Computed values

Q: What does r2SCANh give for K2HgSnSe4 (I-42m) (+1.5% biaxial strain in the (001) plane)?
A: The volume is 29.7 Å³ per atom.
In experiments on unstrained K2HgSnSe4 (I-42m), the volume is 28.27 Å³/atom (diffraction).

Q: What does DFT-LDA give for RbLiAuBr4 (Pmmm)?
A: The volume is 28.2 Å³ per atom.